Calculated properties

Crystal, Space group, System, Method, Remark, Result, expt.
orthorhombic CsRb₂TlBi₂, Ibam, -, r2SCAN+rVV10, -, cell volume per atom 47.7 Å3/atom, -
a-Hf₃₃.₃₃O₆₆.₆₇, -, silicon replacing oxygen, HSE06, this method failed its lab check; a learned potential made the glass, "std. dev. of the +2/+1 charge transition level (above VBM, over sites) 0.27 eV; std. dev. of the +1/0 charge transition level (above VBM, over sites) 0.24 eV; std. dev. of the 0/-1 charge transition level (above VBM, over sites) 0.12 eV; std. dev. of the -1/-2 charge transition level (above VBM, over sites) 0.56 eV; std. dev. of the +2/0 charge transition level (above VBM, over sites) 0.20 eV; std. dev. of the 0/-2 charge transition level (above VBM, over sites) 0.29 eV", -
cubic SnS₂, Fd-3m, phosphorus replacing sulfur, r2SCAN with HSE06 band edges, further charges may be stable, number of unpaired electrons (q = +3) 0.00; number of unpaired electrons (q = 0) 1; number of unpaired electrons (q = -1) 0.00, -
monoclinic MnCr₂Se₄, C2/m, -, r2SCAN, -, elastic stiffness C44 46.6 GPa; elastic stiffness C55 38.9 GPa; elastic stiffness C66 26.9 GPa; elastic stiffness C15 -6.8 GPa; elastic stiffness C25 2.8 GPa; elastic stiffness C35 -5.1 GPa, -
monoclinic H₄B₂O₄, P2₁/c, -, rVV10, -, cell volume per atom 8.8 Å3/atom, "volume = 8.98 Å³/atom (273 K, diffraction)"
triclinic C₁₄H₄S₁₂, P-1, -, HSE06+D3, -, cell volume per atom 16.2 Å3/atom, "volume = 15.67 Å³/atom (292 K, diffraction)"
orthorhombic KLiPaSe₃, Cmcm, -, r2SCAN+rVV10, -, E_above_hull 0.0 meV per atom; cohesive energy E_c 4.53 eV atom⁻¹; volumetric mass density 5.20 g/cm3; E_form (SOC) -1.607 eV atom⁻¹, -
rhombohedral Ag₂In, R3m, -, r2SCAN+D3(BJ)-ATM, -, average DOS within approximately ±0.2 eV of the Fermi level 0.318 states/eV per atom; direction-averaged ω_p 8.182 eV; ω_p (basal plane) 8.122 eV; c-axis Drude plasma frequency 8.300 eV; ρ_0λ averaged over transport directions 9.801 10⁻¹⁶ Ω m²; product of resistivity and electron mean free path in the ab plane 9.591 10⁻¹⁶ Ω m², -